Compound  Symmetry  measured  Functional  Result
InAuHf4C2  P-6m2, hexagonal  -  r²SCAN  unscreened plasma energy of free electrons 4.04 eV; least unscreened plasma energy over polarisations 2.24 eV; lowest plasmon 14.81 eV; sunlight absorbed by an opaque piece 47 %; daylight through a 10 nm film 32 %; width of hyperbolic range 0.00 eV
Pt2Zr2La  I4/mmm, tetragonal  -  r²SCAN  unscreened plasma energy of free electrons 4.43 eV; least unscreened plasma energy over polarisations 4.06 eV; lowest plasmon 12.69 eV; sunlight absorbed by an opaque piece 45 %; daylight through a 10 nm film 25 %; width of hyperbolic range 0.00 eV
layered perovskite SRO214  -  plasma energy 3.4 eV (in the basal plane, the total of two Drude terms, at 290 K, by reflectivity and ellipsometry, on a single crystal)  r²SCAN  unscreened plasma energy of free electrons 2.50 eV; least unscreened plasma energy over polarisations 0.52 eV; lowest plasmon 1.34 eV; width of clear window above plasmon 0.86 eV; sunlight absorbed by an opaque piece 73 %; daylight through a 10 nm film 82 %
Zr4AsN2S  P-6m2, hexagonal  -  r²SCAN  unscreened plasma energy of free electrons 4.30 eV; least unscreened plasma energy over polarisations 3.25 eV; lowest plasmon 20.21 eV; plasmonic quality −ε1/ε2 at 633 nm 0.13; sunlight absorbed by an opaque piece 43 %; daylight through a 10 nm film 26 %